DFT results

rutile stannic oxide by LAK -> stiffness matrix element C33 414 GPa, stiffness matrix element C44 91.7 GPa, stiffness matrix element C66 200 GPa [experimental value: C33 449.6 GPa (single crystal), C44 103.1 GPa (single crystal, 300 K), C66 207.4 GPa (single crystal)]